Simulation summary

According to r2SCAN meta-GGA, Ti$_{2}$Ni$_{3}$Ga in P$\bar{3}$m1, #164 has a density of 7.37 g/cm³, an energy above competing phases of 17 meV/atom, a cohesive energy of 4.86 eV/atom and a states at Fermi level of 0.43 per eV per atom.

According to r2SCAN meta-GGA, TiRePdAl in F-43m has a states at Fermi level of 0.13 per eV per atom.

At the r2SCAN+U level, Cs$_{3}$Co$_{2}$Fe$_{3}$O$_{10}$ in C2, #5 shows a computed band gap of 1.7 eV.

At the r2SCAN+rVV10 level, KLuSe$_{2}$ in R$\bar{3}$m, #166 shows a volume of 27 Å³ per atom.

According to DFT (PBEsol), Ag$_{5}$NiSn$_{2}$ in Pmmn, #59 (-0.8% biaxial strain in the (100) plane) has a lattice constant a of 4.692 Å, a lattice constant b of 5.700 Å, a lattice constant c of 10.19 Å, a density of 10.18 g/cm³, a mean distance to the nearest neighbour of 2.804 Å and a shortest distance from Ag to its first shell of neighbours of 2.796 Å.

At the HSE06 hybrid DFT level, the point defect S$_{\mathrm{Sn}}^{0}$ (next to 3 Se) in Sn$_{2}$Ge$_{2}$SSe$_{3}$ in R3m, #160 (32-atom cell) shows a computed widest gap near the Fermi level of 0.643 eV and a computed gap between filled and empty levels of 0.643 eV.

At the PET-MAD-S 1.6 (machine-learned potential) level, BN in F$\bar{4}$3m, #216 (-1% biaxial strain in the (110) plane) shows an energy relative to the unstrained cell of 3.683 meV/atom and a mean in-plane stress, positive in tension of -10.19 GPa.

At the r2SCAN+rVV10 level, SbIO$_{6}$ in Pn$\bar{3}$, #201 shows a volume of 12 Å³ per atom.

At the r2SCAN with spin-orbit coupling level, CsSnI3 in Cmcm shows a spin splitting at the valence edge in r2SCAN of 0.000 meV, a Rashba coefficient of the valence edge in r2SCAN of 0.00 eV Å, a spin splitting at the conduction edge in r2SCAN of 0.000 meV, a Rashba coefficient of the conduction edge in r2SCAN of 0.00 eV Å and a valley splitting of the valence edge in r2SCAN of 0.000 meV.

According to DFT (PBEsol), Li₂PtCl₆ in Fm3̄m, no. 225 has a lowest optical phonon at the zone centre (negative if imaginary) of -180.8 cm⁻¹, a mean electronic relative permittivity of 3.794, a long-wavelength refractive index (mean over directions) of 1.948 and a birefringence (extraordinary less ordinary index) of 0.000.

According to r2SCAN meta-GGA, ZrIBr in Pnma has a density-of-states mass of the electrons of 6.53 mₑ, an electron mass in the lightest direction of 0.39 mₑ, an electron mass in the heaviest direction of 20 mₑ, an electrons' distance to the next band at their edge of 0.11 eV, a density-of-states mass of the holes of 1.51 mₑ and a hole mass in the lightest direction of 0.85 mₑ.

According to r2SCAN meta-GGA, Tl$_{2}$Te$_{2}$Br in I4/mmm, #139 has a computed band gap of 0.0 eV.

According to r2SCAN+rVV10, CsAgTe in P$\bar{6}$m2, #187 has a volume of 37 Å³ per atom.

At the DFT (PBEsol) level, beta-NiAl shows a bulk modulus of 173 GPa. In the lab, it shows a bulk modulus of 158 GPa.

According to r2SCAN meta-GGA, Fe$_{2}$VAl in Fm$\bar{3}$m, #225 has a computed least direct gap of 0.45 eV.

At the r2SCAN+rVV10 level, LiBiO$_{2}$ in Iba2, #45 shows a volume of 14 Å³ per atom. In the lab, LiBiO2 (Ibam) shows a volume of 14.51 Å³/atom (diffraction).

At the r2SCAN+U level, LiLa2MnO6 in P21/c shows a density of 6.32 g/cm³, an energy above competing phases of 52 meV/atom and a states at Fermi level of 0.57 per eV per atom.

At the AMSET in r2SCAN with spin-orbit coupling level, PbSb2O6-type CaSb2O6 in P-31m (temperature: 300, carriers: electrons, doping: 19) shows a mobility of electrons at 300 K by AMSET of 68 cm²/(V s), a Seebeck coefficient with 10¹⁹ electrons per cm³ at 300 K by AMSET of -164 μV/K and a peak power factor with electrons at 300 K by AMSET of 3.3 μW/(cm K²).

According to HSE06 hybrid DFT, Ce$_{2}$O$_{3}$ in P$\bar{3}$m1, #164 has a computed least direct gap of 2.94 eV. Experiment gives Ce2O3 (P-3m1) a band gap of 2.4 eV (optical measurement).

According to PET-OMat-S (machine-learned potential), InGaAlP$_{3}$ in P3m1, #156 (remark: without LO-TO splitting) has a top optical phonon of 426 cm⁻¹.

At the HSE06 hybrid DFT level, Sr6Au2N3Cl in P-3m1 shows a computed least direct gap of 1.29 eV.

According to HSE06 hybrid DFT, AgI in P6$_{3}$/mmc, #194 has a computed band gap of 2.1 eV. Experimentally, AgI (phase not stated) has a band gap of 2.8 eV (direct).

At the r2SCAN meta-GGA level, TlAlCr$_{2}$O$_{8}$ in C2/m, #12 shows a density of 4.29 g/cm³, an energy above competing phases of -40 meV/atom and a cohesive energy of 5.00 eV/atom.

According to LAK, Sr$_{2}$CaMgSi$_{2}$ in P4/nmm, #129 has a net moment of 0.0 μB per atom.

At the DFT (PBE) level, CuSb$_{2}$Se$_{4}$ in P$\bar{3}$m1, #164 shows an energy of formation of -0.2 eV per atom.

According to r2SCAN meta-GGA, B35 CoSn has a volume of 17 Å³ per atom.

At the r2SCAN meta-GGA level, Lu3Fe2Si3 in Cmcm shows a net moment of 0.0 μB per atom.

At the HSE06 hybrid DFT level, Ti$_{4}$O$_{7}$ in C2/m, #12 shows a band gap by HSE06 of 0.00 eV. When Ti4O7 (phase not stated) is measured, the optical gap is 0.25 eV (low-temperature phase, approximate, optical absorption onset).

According to r2SCAN meta-GGA, Li$_{2}$BaGeO$_{4}$ in I$\bar{4}$2m, #121 has an energy of formation of -2.4 eV per atom.

According to PET-OMAD-S (machine-learned potential), antifluorite Na$_{2}$O (at 5 GPa) has a longitudinal speed of sound in a polycrystal of 6.600 km/s, a transverse speed of sound in a polycrystal of 3.659 km/s and an elastic Debye temperature of 516.1 K.

According to r2SCAN meta-GGA, Fe$_{2}$OsAs$_{6}$ in Pnnm, #58 has a density of 8.80 g/cm³, an energy above competing phases of 13 meV/atom and a cohesive energy of 4.02 eV/atom.

According to r2SCAN meta-GGA, NdCu2Ge2 in I4/mmm has a density of 7.94 g/cm³, an energy above competing phases of -82 meV/atom and a states at Fermi level of 0.24 per eV per atom.